Crystal, Space group, Case, Functional, Remark, Result, experiment
NbCo2, P63/mmc, "(10-10) facet, 4.1 Å film", PBEsol+DMFT, -, largest lasting moment of a d shell in the paramagnet 0.480 μB; largest instantaneous moment of a d shell 1.771 μB; mass enhancement of the quasiparticles 1.602, -
Na5H4F, R-3m, +0.5% biaxial strain in the (0001) plane, r2SCAN meta-GGA, -, volume 13.3 Å³ per atom, -
LaSc5O9, Cm, -2.4% uniaxial strain along [010], r2SCAN meta-GGA, -, static dielectric constant 21.5, -
TaNiIr2, I-4m2, -, r2SCAN meta-GGA, -, lowest optical phonon at the zone centre (negative if imaginary) 99.89 cm⁻¹, -
Pd6Cu5Ge, Immm, -, r2SCAN meta-GGA, -, mean Bader charge (Pd) -0.29 e; mean Bader charge (Cu) 0.23 e; mean Bader charge (Ge) 0.54 e, -
D019 Ti3Ga, P63/mmc, -, r2SCAN meta-GGA, -, field gradient Vzz (Ti) -2.38 ×10²¹ V/m²; field gradient's asymmetry (Ti) 0.18; quadrupole coupling size (Ti) 14.2 MHz; highest NQR line (Ti) 3.04 MHz; field gradient Vzz (Ga) 0.02 ×10²¹ V/m², -
TiTaO4, Cmmm, -, r2SCAN meta-GGA, -, "sizes of spin moments (with spin-orbit coupling, Ti) 0.48 μB; net spin moment (with spin-orbit coupling) 0.80 μB per formula unit", -
HfPdPtZn, I-4m2, -, r2SCAN meta-GGA, -, field gradient's asymmetry (Hf) 0.00; field gradient Vzz (Pd) -2.20 ×10²¹ V/m²; field gradient's asymmetry (Pd) 0.00, -
HfZrVN2, R3m, -, HSE06 hybrid DFT, -, formation energy -1.33 eV per atom, -
Ti(10-10) (P63/mmc) on top of GeSe(100) (Pnma), -, -, r2SCAN+rVV10 with HSE06 band edges, this method failed a lab check: a barrier's change between two metals on one substrate, electron barrier 0.760 eV; hole barrier 0.571 eV, -
Ti2Zn3, P4/m, -, r2SCAN meta-GGA, "metallic, and in good metals electrons carry most of the heat", bulk over shear modulus 2.23; longitudinal sound speed 5.22 km/s; transverse sound speed 2.76 km/s; mean sound speed 3.09 km/s; Debye temperature 372 K; minimum lattice thermal conductivity 0.98 W/(m K), -
RbKCdO2, I4mm, +1.5% biaxial strain in the (001) plane, r2SCANh, -, theoretical band gap 2.77 eV, -
SnPb3Cl4I4, P1, -, r2SCAN+rVV10, -, density 5.500 g/cm³; mean distance to the nearest neighbour 2.914 Å; lattice constant a 6.266 Å; lattice constant b 8.925 Å; lattice constant c 9.292 Å; mean distance from Pb to its 7 nearest neighbours 3.183 Å, -
Mn2Sn, Pnma, -, r2SCAN meta-GGA, -, volume 17.2 Å³ per atom, Mn2Sn (P63/mmc): volume 15.48 Å³/atom (diffraction)
SrPdCu, Imma, (001) facet, r2SCAN meta-GGA, -, work function 2.73 eV, -
Gd3Pb7, Cmmm, -, DFT (PBEsol), -, longitudinal speed of sound in a polycrystal 2.808 km/s; transverse speed of sound in a polycrystal 1.514 km/s; elastic Debye temperature 166.0 K, -